Calculated properties

With r²SCAN+rVV10, we obtain for non-crystalline S66Sb26Ge8 (remark: a learned potential made the glass; its conductivities tend to be high) a Cahill-Pohl minimum thermal conductivity at 300 K of 0.32 W/(m K), a Cahill-Pohl minimum thermal conductivity at high temperature of 0.33 W/(m K), a longitudinal speed of sound of 2.59 km/s and a transverse speed of sound of 1.41 km/s.

With r²SCAN+rVV10, we obtain for Cs4TeI2 in I4/mmm a net magnetic moment of 0.00 μB/atom.

Calculations on Mg3NpN4 in I4/mmm with DFT (r2SCAN) yield a mean Bader charge (Mg) of 1.71 e, a mean Bader charge (Np) of 2.27 e and a mean Bader charge (N) of -1.85 e.

Calculations on Na2N2O3·H2O in Pbcm with hybrid DFT (HSE06) yield a calculated least direct gap of 4.51 eV and a calculated band gap with spin-orbit coupling of 4.44 eV.

With hybrid DFT (HSE06), we obtain for the Cl_S–Vac_W pair in tungstenite (WS2) in P63/mmc (remark: v_W(-3) may not be converged) a binding energy (positive if they attract) (Fermi level at the conduction band's bottom) of 2.52 eV.

Calculations on Sr3SiO5 in P4/ncc with an estimate of Ce³⁺'s light (PBEsol ΔSCF and a learned potential's force constants, scaled to measurement) yield an estimated energy of Ce³⁺'s 5d-4f emission of 2.60 eV.

With r²SCAN with HSE06 band edges, we obtain for Vac_F in La2NBr2F in Ibam a transition level above valence band (+1/0) of 2.31 eV, a transition level below conduction band (+1/0) of 1.45 eV, a transition level above valence band (0/-1) of 3.30 eV and a transition level below conduction band (0/-1) of 0.46 eV.

With hybrid DFT (HSE06), we obtain for Pb2SnCdTe4 in R-3m a calculated band gap of 0.55 eV.

Calculations on Ba3YTc2O9 in P63/mmc with DFT (r2SCAN) yield a calculated band gap of 0.00 eV.

With r²SCAN+rVV10, we obtain for La3IrBiO in P21/m a permittivity at 633 nm (ε1) of 13 and a permittivity at 633 nm (ε2) of 12.

With r²SCAN+U, we obtain for Ca3Fe2O6 in I4/mmm a bulk modulus of 133 GPa.

Calculations on Zr3Mn2Ni4 in P-1 with DFT (r2SCAN) yield a states at the Fermi level of 0.82 per eV per atom.